Simulation summary

Calculations on PdCu2Au2 in Cmc21, No. 36 with hybrid DFT (HSE06) yield a calculated band gap of 0.00 eV.

Calculations on Ti2VPt5 in P4/mmm, No. 123 with DFT (r2SCAN) yield a calculated band gap of 0.00 eV.

Calculations on YbNi2H6 in P6/mmm with hybrid DFT (HSE06) yield a calculated band gap of 0.00 eV.

Calculations on DyAl3C3 in P63/mmc with DFT (r2SCAN) (remark: 4f levels left out) yield a calculated band gap of 0.12 eV.

Calculations on Ti2Ta2N3 in I4/mmm, No. 139 with DFT (LDA) yield a calculated band gap of 0.00 eV.

With hybrid DFT (HSE06), we obtain for Rb2KHgInTeS3 in P21/c a calculated band gap of 2.41 eV.

With TASK, we obtain for InGaO3 II a calculated band gap of 3.26 eV. Experimentally, InGaO3 (β-Ga2O3 type, C2/m) has a band gap of 3.3 eV (approximate).

Calculations on Ni3Sn-type MoRh3 with DFT (r2SCAN) yield a calculated band gap of 0.00 eV.

Calculations on Li4HgN2 in R-3m, No. 166 with r²SCAN50 yield a calculated band gap of 3.67 eV.

With DFT (LDA), we obtain for ordered In0.25Al0.75P in Amm2, No. 38 a calculated band gap of 1.27 eV.

Calculations on Na2BeGeTe4 in I-4, No. 82 with hybrid DFT (HSE06) yield a calculated band gap of 1.53 eV.

Calculations on Zn5S2Se2Te in C2/m with DFT (r2SCAN) yield a calculated band gap of 0.00 eV.

With DFT (r2SCAN), we obtain for Hf2CoRh in P4/mmm a calculated band gap of 0.00 eV.

Calculations on Ag2CdSnSe3Te in Cm, No. 8 with N12 yield a calculated band gap of 0.00 eV.

With r²SCAN+rVV10, we obtain for Sr2HgSn in Fm-3m, No. 225 a calculated band gap of 0.35 eV.

Calculations on 27H-silicon carbide (uniaxial strain ∥ [11-20]: +0.5%) with DD-RSH-CAM yield a calculated band gap of 3.00 eV. Measurements on unstrained SiC (6H, P63mc) find a band gap of 3.0 eV (300 K).

With G0W0@r²SCAN+U, we obtain for CrCl3 in C2/m (on the r2SCAN+U+rVV10 structure) a calculated band gap of 4.33 eV. Measurements on it find an optical gap of 3.1 eV (monoclinic layered, optical transmission).

Calculations on NH4NO3-II with r²SCAN+rVV10 yield a calculated band gap of 3.67 eV.

Calculations on Co2HTeO6 in P1 with hybrid DFT (HSE06) yield a calculated band gap of 3.85 eV.

Calculations on Hf2NbSe2Te4 in P3m1, No. 156 ((0001)-plane biaxial strain: +4.5%) with HSE06+D3(BJ) yield a calculated band gap of 0.00 eV.

With DD-RSH-CAM, we obtain for AuAsS2 in P-1, No. 2 a calculated band gap of 1.31 eV.

With HSE06+D3, we obtain for AlWO5 in C2221 a calculated band gap of 1.49 eV.

Calculations on Mg3Se2S in P-3m1 with hybrid DFT (HSE06) yield a calculated band gap of 2.81 eV.

Calculations on B-Nb2O5 in C2/c with G0W0 with spin-orbit coupling yield a calculated band gap of 4.24 eV. In the lab, Nb2O5 (phase not stated) shows a band gap of 3.49 eV (approximate).

Calculations on ordered Hf0.5Zr0.5I2Cl in Pm, No. 6 (m/n superlattice, m = 2, n = 2) with HSE06+D3(BJ) (remark: doubtful: the cells may differ in a second way, such as a distortion that only some of them made, so their differences needn't come from the stated change) yield a calculated band gap of 0.59 eV.

Calculations on NaAlS2 in Pbca, No. 61 with hybrid DFT (HSE06) yield a calculated band gap of 4.72 eV.

Calculations on BaSr2OsO6(O2) in P2/m, No. 10 with hybrid DFT (HSE06) yield a calculated band gap of 1.16 eV.

Calculations on Al2VO4 in Imma, No. 74 with DFT (r2SCAN) yield a calculated band gap of 0.79 eV.

With DFT (r2SCAN), we obtain for hafnium(IV) nitride in C2/m, No. 12 a calculated band gap of 0.38 eV. In the lab, Hf3N4 (cubic (c-Hf3N4), I-43d) shows a band gap of 1.8 eV.

With DFT (r2SCAN), we obtain for Zn3SnS2F6 in P-3m1, No. 164 a calculated band gap of 3.72 eV.

Calculations on HfTi2P in Cmcm, No. 63 with DFT (r2SCAN) yield a calculated band gap of 0.00 eV.

Calculations on KZnSb in P63/mmc, No. 194 with G0W0 with spin-orbit coupling yield a calculated band gap of 1.29 eV.